Computed values

Calculations on langbeinite-type Mo3Mg2Cs2O12 with a hybrid's calculation of manganese's light (HSE06 ΔSCF on r²SCAN+U's structure, scaled to measurement) yield a Mn²⁺ emission energy of 1.59 eV.